At the r2SCAN, quasi-harmonic to first order, at constant pressure, with the electrons' part, if any level, olivine-type NaLuSiO<sub>4</sub> shows a C<sub>p</sub>(300 K) from r2SCAN of 127.4 J/(mol K).
According to DFT (PBEsol), rock-salt HfN [Fm-3m] has a coefficient of linear expansion at 300 K averaged over the three principal axes of 6.110 10⁻⁶/K, a macroscopic Grüneisen parameter at 300 K of 1.844, a C<sub>p</sub> at 300 K of 40.12 J/(mol K) and an entropy S at T = 298.15 K of 44.28 J/(mol K). Experiment gives it a linear thermal expansion coefficient of 6.9 10⁻⁶/K (293 to 1373 K, porosity 3.1%), a heat capacity of 40.4 J/(mol K) and a standard entropy of 45.66 J/(mol K) (298 K).
According to PET-MAD, harmonic, on a structure that the potential relaxed and DFT didn't, CuSnTaS<sub>5</sub> [P2<sub>1</sub>/m, No. 11] has a MLIP ratio of the top to the bottom of the first phonon gap (1 if gapless) of 1, a MLIP zero-point energy E<sub>ZPE</sub> of 38.6 meV/atom and a vibrational entropy at 298 K by a learned potential of 243.2 J/(mol K).
At the PET-OMAD-S (machine-learned potential) level, stishovite (silica) (SiO2) [P4<sub>2</sub>/mnm, No. 136] shows a lowest optical-branch frequency at the BZ center (negative for an imaginary mode) of 189.9 1/cm, a coefficient of linear expansion at 300 K averaged over the three principal axes of 4.450 10⁻⁶/K, a CTE perpendicular to c at 300 K of 6.115 10⁻⁶/K, a c-axis coefficient of thermal expansion (CTE) at 300 K of 1.118 10⁻⁶/K, a macroscopic Grüneisen parameter at 300 K of 1.226 and a C<sub>p</sub> at 300 K of 42.84 J/(mol K). Measurements on it find a linear thermal expansion coefficient of 7.8 10⁻⁶/K (stishovite, along a, 300 K), a linear thermal expansion coefficient of 4.1 10⁻⁶/K (stishovite, along c, 298 to 673 K), a Grüneisen parameter of 1.35 (stishovite, 298 K) and a heat capacity of 43.03 J/(mol K) (stishovite, 298 K, calorimetry).
At the DFT (PBE) level, rock-salt magnesium selenide (MgSe) [Fm-3m, No. 225] shows a coefficient of linear expansion at 300 K averaged over the three principal axes of 18.51 10⁻⁶/K, a macroscopic Grüneisen parameter at 300 K of 1.801, a C<sub>p</sub> at 300 K of 48.70 J/(mol K) and an entropy S at T = 298.15 K of 68.14 J/(mol K). Experimentally, MgSe (Fm-3m) has a heat capacity of 47.98 J/(mol K) (rock salt, 298 K) and a standard entropy of 62.76 J/(mol K) (rock salt, 298 K).
At the PBEsol, quasi-harmonic to first order, at constant pressure level, B2 HoZn shows an isobaric heat capacity C<sub>p</sub> at 300 K (PBEsol) of 51.0 J/(mol K).
At the DFT (PBEsol) level, magnesium antimonide (Mg3Sb2) [C2/m, No. 12] shows a coefficient of linear expansion at 300 K averaged over the three principal axes of 16.90 10⁻⁶/K, a macroscopic Grüneisen parameter at 300 K of 1.510, a C<sub>p</sub> at 300 K of 121.00 J/(mol K) and an entropy S at T = 298.15 K of 189.25 J/(mol K). As measured, Mg3Sb2 (P-3m1) has a linear thermal expansion coefficient of 22.3 10⁻⁶/K (polycrystal, 300 to 773 K, dilatometry), a heat capacity of 124 J/(mol K) (298 K) and a standard entropy of 136.7 J/(mol K) (298 K).
According to DFT-LDA, rock-salt sodium iodide (NaI) has a coefficient of linear expansion at 300 K averaged over the three principal axes of 36.79 10⁻⁶/K, a macroscopic Grüneisen parameter at 300 K of 1.744, a C<sub>p</sub> at 300 K of 51.62 J/(mol K) and an entropy S at T = 298.15 K of 94.34 J/(mol K). Experiment gives it a linear thermal expansion coefficient of 45 10⁻⁶/K (300 K), a Grüneisen parameter of 1.59 (298.15 K, thermodynamic), a heat capacity of 54.4 J/(mol K) (1858 data) and a standard entropy of 98.5 J/(mol K) (298 K).
According to r2SCAN, harmonic, Lu<sub>2</sub>IrH<sub>2</sub> [I4/mmm, No. 139] has a band-edge frequency ratio f<sub>upper</sub>/f<sub>lower</sub> of the first phononic bandgap calculated with r2SCAN (1 if no gap exists) of 5.82, an E<sub>ZPE</sub> (r2SCAN) of 95.3 meV/atom and an entropy of lattice vibrations at 298 K at the r2SCAN level of 125.0 J/(mol K).
According to r2SCAN, harmonic, calcium fluoride (CaF2) [Fm-3m, No. 225] has a band-edge frequency ratio f<sub>upper</sub>/f<sub>lower</sub> of the first phononic bandgap calculated with r2SCAN (1 if no gap exists) of 1, an E<sub>ZPE</sub> (r2SCAN) of 48.2 meV/atom and an entropy of lattice vibrations at 298 K at the r2SCAN level of 67.8 J/(mol K). When it is measured, the standard entropy is 68.9 J/(mol K) (fluorite, 298 K).
At the DFT (PBEsol) level, Sr2Sn [Pnma] shows a lowest optical-branch frequency at the BZ center (negative for an imaginary mode) of 50.20 1/cm, a coefficient of linear expansion at 300 K averaged over the three principal axes of 15.54 10⁻⁶/K, a macroscopic Grüneisen parameter at 300 K of 1.005, a C<sub>p</sub> at 300 K of 74.55 J/(mol K) and an entropy S at T = 298.15 K of 142.77 J/(mol K).
According to PBEsol, quasi-harmonic to first order, at constant pressure, with the electrons' part, if any, GaSn<sub>8</sub>Ge [P1, No. 1] has an isobaric heat capacity C<sub>p</sub> at 300 K (PBEsol) of 243 J/(mol K).
According to DFT (PBEsol), breithauptite (NiSb) [P63/mmc] has a lowest optical-branch frequency at the BZ center (negative for an imaginary mode) of 133.3 1/cm, a coefficient of linear expansion at 300 K averaged over the three principal axes of 12.04 10⁻⁶/K, a CTE perpendicular to c at 300 K of 11.73 10⁻⁶/K, a c-axis coefficient of thermal expansion (CTE) at 300 K of 12.67 10⁻⁶/K, a macroscopic Grüneisen parameter at 300 K of 1.962 and a C<sub>p</sub> at 300 K of 49.24 J/(mol K). When it is measured, the heat capacity is 49.7 J/(mol K) (B8, 298 K).
According to a learned potential, harmonic, on a structure that the potential relaxed and DFT didn't, BaSrZnPb [F-43m] (element: Sr) has a MLIP ratio of the top to the bottom of the first phonon gap (1 if gapless) of 1, a MLIP zero-point energy E<sub>ZPE</sub> of 13.9 meV/atom, a vibrational entropy at 298 K by a learned potential of 208.8 J/(mol K), a strontium phonon band centre from a machine-learned interatomic potential of 90 1/cm and a MLIP-predicted per-axis RMS thermal displacement of Sr atoms at 298 K of 0.123 Å.
At the DFT (PBEsol) level, AuIn<sub>2</sub> [Fm-3m, No. 225] shows a lowest optical-branch frequency at the BZ center (negative for an imaginary mode) of 115.8 1/cm, a coefficient of linear expansion at 300 K averaged over the three principal axes of 17.49 10⁻⁶/K, a macroscopic Grüneisen parameter at 300 K of 2.047, a C<sub>p</sub> at 300 K of 76.53 J/(mol K) and an entropy S at T = 298.15 K of 140.88 J/(mol K).
According to PET-OMAD-S (machine-learned potential), thallium indium disulfide-II (TlInS2) has a lowest optical-branch frequency at the BZ center (negative for an imaginary mode) of 46.74 1/cm, a coefficient of linear expansion at 300 K averaged over the three principal axes of 19.34 10⁻⁶/K, a CTE perpendicular to c at 300 K of 10.48 10⁻⁶/K, a c-axis coefficient of thermal expansion (CTE) at 300 K of 37.06 10⁻⁶/K, a macroscopic Grüneisen parameter at 300 K of 1.813 and a C<sub>p</sub> at 300 K of 98.00 J/(mol K).
At the r2SCAN, quasi-harmonic to first order, at constant pressure, with the electrons' part, if any level, LiTaMoO6 [P-421m] shows a C<sub>p</sub>(300 K) from r2SCAN of 167.4 J/(mol K).
At the PBEsol+DMFT at 600 K with a fixed double counting level, Ni5CuP [P4/mmm] (double counting: fixed, kelvin: 600) shows a proportion of states on the magnetic ions at the poorer edge of the DMFT band gap, defined as 0 if the gap is absent or set by a broad band of 0.0 % and an electronic heat capacity coefficient by DMFT of 16.1 mJ/(mol K²).
According to PET-OMAD-S (machine-learned potential), Ga<sub>2</sub>PN [P-4m2, No. 115] has an entropy S at T = 298.15 K of 89.04 J/(mol K).
At the PBEsol, harmonic, at constant volume level, KCuS [Pnma, No. 62] shows a vibrational heat capacity at 298 K from PBEsol harmonic phonon calculations of 69.9 J/(mol K).
At the PET-OMAD-S (machine-learned potential) level, lithium nitrate (LiNO3) [R-3c, No. 167] shows a coefficient of linear expansion at 300 K averaged over the three principal axes of 36.84 10⁻⁶/K, a CTE perpendicular to c at 300 K of 31.59 10⁻⁶/K, a c-axis coefficient of thermal expansion (CTE) at 300 K of 47.35 10⁻⁶/K, a macroscopic Grüneisen parameter at 300 K of 1.676, a C<sub>p</sub> at 300 K of 83.55 J/(mol K) and an entropy S at T = 298.15 K of 82.20 J/(mol K). In experiments on LiNO3 (R-3c), the heat capacity is 80.12 J/(mol K) (298.15 K) and the standard entropy is 90 J/(mol K) (298 K).
According to DFT (PBEsol), cristobalite-like boron phosphate (BPO4) has a lowest optical-branch frequency at the BZ center (negative for an imaginary mode) of 222.9 1/cm, a coefficient of linear expansion at 300 K averaged over the three principal axes of 7.267 10⁻⁶/K, a CTE perpendicular to c at 300 K of 12.11 10⁻⁶/K, a macroscopic Grüneisen parameter at 300 K of 0.552, a C<sub>p</sub> at 300 K of 79.80 J/(mol K) and an entropy S at T = 298.15 K of 64.38 J/(mol K). Experiment gives it a linear thermal expansion coefficient of 9 10⁻⁶/K (298 to 1273 K) and a linear thermal expansion coefficient of 12.9 10⁻⁶/K (powder, in the basal plane, 298 to 1173 K, high-temperature X-ray diffraction).
At the DFT (PBEsol) level, NaCl-type strontium sulfide (SrS) shows a coefficient of linear expansion at 300 K averaged over the three principal axes of 13.34 10⁻⁶/K, a macroscopic Grüneisen parameter at 300 K of 1.450, a C<sub>p</sub> at 300 K of 48.10 J/(mol K) and an entropy S at T = 298.15 K of 67.92 J/(mol K). When SrS (Fm-3m) is measured, the linear thermal expansion coefficient is 14 10⁻⁶/K (rock salt, 298 K), the heat capacity is 48.7 J/(mol K) (298 K) and the standard entropy is 68.2 J/(mol K) (cubic, 298 K).
According to a learned potential, quasi-harmonic to first order, at constant pressure, on a structure that the potential relaxed and DFT didn't, MgSn<sub>2</sub>F<sub>6</sub> [P2<sub>1</sub>/c, No. 14] has a constant-pressure heat capacity at 300 K from a machine-learning potential of 196.2 J/(mol K).